DFT results

In experiments on Sr2YTaO6 (P21/c), the band gap is 4.7 eV (powder, diffuse reflectance). GW (G0W0@r2SCAN) gives strontium yttrium tantalate in #14 a calculated electronic band gap of 6.15 eV.

HSE06@PBE gives the (010) Ga2AlAs3 surface in #8 (18.1 Å film) a calculated electronic band gap of 1.50 eV.